Computed values

| Formula | Space group | Case | observed | Functional | Remark | Result |
|---|---|---|---|---|---|---|
| tetragonal tantalum dioxide | P4̄2₁m, tetragonal | - | TaO2 (P42/mnm): band gap = 0.3 eV (film, spectroscopic ellipsometry) | r²SCAN+rVV10 | - | computed direct band gap 0.66 eV |
| PbFCl-type yttrium oxychloride | - | start: r²SCAN | - | GW (G0W0@r²SCAN) | - | computed band gap Eg 7.3 eV |
| cubic LiHoAl₂ | Fm3̄m, cubic | - | - | r²SCAN | - | E_f -0.2 eV/atom |
| Li9Mn2P4Cl | I4/m | - | - | r²SCAN+rVV10 | - | theoretical density 2.21 g/cc; crystal binding energy relative to isolated atoms 3.21 eV/atom |
| monoclinic ordered Zr₀.₅Ti₀.₅SnS₄ | P2, monoclinic | sheet, 1 layer | - | LDA | - | energy of cleavage 0.2 J m-2 |
| trigonal ordered ZnS₀.₅Se₀.₅ | P3m1, trigonal | -1.5% biaxial strain in the (0001) plane, other dimensions held | - | Stillinger-Weber (force field) | - | strain energy per atom 5.851 meV atom⁻¹; average in-plane stress (σxx + σyy)/2 (tensile > 0) -3.136 GPa |
| Nd3Gd(BO3)4 | Pm | - | - | r²SCAN | 4f moments left out; the magnetic order is undecided | maximum local moment m_max 6.88 μ_B; magnetisation μ0M 0.35 T; lowest energy among non-FM spin configurations, referenced to FM 0.0 meV per magnetic atom |
| double perovskite Sr₂CrSbO₆ | C2/m, monoclinic | - | - | r²SCAN+U | - | electron density-of-states effective mass 0.72 m_0; minimum energy separation to the next conduction band for states near the CBM 0.31 eV; effective electron mass mn* in the direction of lowest mass 0.68 m_0; largest principal value of the conduction-band effective mass tensor 0.76 m_0; splitting between the lowest and next conduction bands at the conduction band minimum 0.34 eV; density of states effective mass of holes mdh 4.41 m_0 |